{"formula": "Sr2Rh2Sn", "sg": "C2/c", "xc": "r2SCAN", "K0 [GPa]": 67}
{"formula": "tetragonal N₄Ta₂VZr", "sg": "P4mm, #99", "xc": "PBEsol", "remark": "not the ground state; doubtful", "K0 [GPa]": 316}
{"formula": "Pd5Te", "sg": "C2/m", "xc": "r2SCAN", "K0 [GPa]": 146}
{"formula": "tetragonal Al₄La", "sg": "I4/mmm, #139", "xc": "r2SCAN", "K0 [GPa]": 73}
{"formula": "calcite-type CMgO₃", "xc": "PBE0", "K0 [GPa]": 113, "expt.": "bulk modulus = 117 GPa (magnesite, single crystal, high-pressure single-crystal XRD)"}
{"formula": "tetragonal Ge₂PdRhY", "sg": "I-4m2, #119", "xc": "r2SCAN", "K0 [GPa]": 133}
{"formula": "YSc6Te8", "sg": "Fm-3m", "xc": "r2SCAN+rVV10", "K0 [GPa]": 61}
{"formula": "monoclinic C₁₁H₈Cl₂N₂OZn", "sg": "C2/c, #15", "xc": "r2SCAN+rVV10", "K0 [GPa]": 15}